First-principles data

Within r²SCANh, Zr2N2Te (Immm) (+2% biaxial strain in the (001) plane) is found to have an optical absorption threshold at 10 per micron of 2.959 eV, an optical reflectance for 589 nm light of 27.61 %, a refractive index at a wavelength of 589 nm of 3.214, an optical extinction coefficient at a wavelength of 589 nm of 0.049, a refractive index at a wavelength of 193 nm of 2.010 and an optical extinction coefficient at a wavelength of 193 nm of 1.524. Within r²SCAN+rVV10, a random alloy of GaSb0.756P0.244 (F-43m) is found to have a formation energy of -0.24 eV per atom. Within r²SCAN+rVV10, Cs4RbNaSb2 (#187) is found to have an E$_{hull}$ of 29 meV per atom, an E$_{coh}$ per atom of 1.88 eV per atom, a theoretical density of 3.81 g cm⁻³ and a DFT+SOC formation energy of -0.546 eV per atom. Sr$_2$RhO$_4$ (I4$_1$/acd, tetragonal) was studied in DFT-r2SCAN, where its Sr 4d partial density of states at the Fermi level per eV per Sr atom equals 0.040, its Rh 4d partial density of states at the Fermi level per eV per Rh atom equals 1.47 and its O 2p partial density of states at the Fermi level per eV per O atom equals 0.24. Cs$_2$CdGeTe$_4$ (I$\bar{4}$2m, tetragonal) was studied in DFT-r2SCAN, where its electron band mass equals 0.44 m₀. GdLiFr2At6 (Fm-3m, no. 225) was studied in r²SCAN+rVV10, where its formation energy equals -1.40 eV per atom. C$_5$H$_4$CdN$_{10}$ (P$\bar{1}$, triclinic) was studied in DFT-r2SCAN, where its electronic band gap at the r2SCAN level without SOC equals 2.75 eV. NaNiUSe3 (Cmcm) was studied in DFT-r2SCAN, where its ρλ figure of merit along the worst transport axis equals 780 ×10⁻¹⁶ Ω m² and its degree of transport spin polarisation equals 100 %. Within DFT-r2SCAN, Ti3Ni2IrGa3 (P-62m) is found to have a magnitude of C$_Q$(Ni) of 14.4 MHz, a highest zero-field quadrupole resonance frequency of the Ni nuclei of 7.21 MHz, a principal component of the electric field gradient at the gallium site of 7.16 ×10²¹ V/m², a quadrupole asymmetry parameter for gallium of 0.27, a magnitude of C$_Q$(Ga) of 29.6 MHz and a highest zero-field quadrupole resonance frequency of the Ga nuclei of 15.0 MHz. Within r²SCAN+rVV10 with HSE06 band edges, trigonal Pr$_2$O$_3$(0001) deposited on Si(111) (remark: 4f levels left out) is found to have a valence-band offset (film minus the substrate) of -3.50 eV and a conduction-band offset (film minus the substrate) of 0.584 eV. As measured, the interface of Si with Pr2O3 has a valence band offset of 1.1 eV (in size, film, XPS) and a conduction band offset of 1.1 eV (Pr2O3's edge is the higher). Cr(BF$_4$)F (C2/c, monoclinic) was studied in r²SCAN+U, where its electron band mass equals 5.60 m₀. RbSrCO$_3$F (P$\bar{6}$m2, hexagonal) (-1% isotropic strain within the (10$\bar{1}$0) plane) was studied in DFT-r2SCAN, where its c-axis length equals 4.746 Å, its theoretical density equals 3.651 g cm⁻³, its average nearest-neighbor distance equals 1.835 Å, its shortest F nearest-neighbour distance equals 2.373 Å, its distance from F to its farthest first-shell neighbor equals 2.373 Å and its out-of-plane strain ε$_⊥$ for the (10$\bar{1}$0) orientation equals 0.643 %. Experiment gives unstrained RbSrCO3F (P-6m2) a = 5.3, c = 4.79 Å. Within PBEsol+DMFT at 600 K with a fixed double counting, paramagnetic, Ti$_7$CrAl$_{24}$ (P4/mmm, tetragonal) (double counting: fixed, bands: pbesol, kelvin: 600) is found to have a PM-state E$_{gap}$ (DMFT) of 0.0 eV, a DFT+DMFT mass enhancement factor of 1.27, a DMFT Sommerfeld coefficient per mole of formula units of 41.1 mJ/(mol K²), a DMFT persistent local moment of 0.91 μ_B and an equal-time local moment from DMFT of 2.29 μ_B. Within DFT-r2SCAN, VRh (P4/mmm) (+1.12% shear strain between [110] and [001]) is found to have a near-Fermi-level density of states (DOS, window half-width ≈ 0.2 eV) of 1.040 states/eV per atom, an average electron speed at the Fermi level of 4.537 10⁵ m/s, a strain energy per atom of 0.693 meV per atom and a shear component of the stress tensor of 1.439 GPa. ordered Mg$_{0.5}$Zn$_{0.5}$S (Pmn2$_1$, orthorhombic) was studied in Boltzmann equation in r²SCAN+rVV10, where its off-diagonal fraction κ$_{OD}$/κ$_L$ at 300 K (BTE, r2SCAN) equals 1.00 %, its κ$_{ph}$ anisotropy ratio (max/min, 300 K, r2SCAN-BTE) equals 1.39, its worst-direction phonon thermal conductivity k$_{ph}$ at 300 K (Boltzmann transport, r2SCAN) equals 12.55 W/m·K, its mean relative spectral width of the phonon modes at 300 K from Boltzmann transport theory at the r²SCAN level equals 1.10 % and its direction-averaged lattice thermal conductivity κ$_L$ at 300 K from dispersion-corrected r2SCAN equals 15.0 W/m·K. CuSb$_2$F$_{12}$ (P$\bar{1}$, triclinic) was studied in r²SCAN+rVV10, where its elastic constant C$_{45}$ equals 2.4 GPa, its elastic constant C$_{46}$ equals 1.7 GPa and its elastic constant C$_{56}$ equals -4.2 GPa.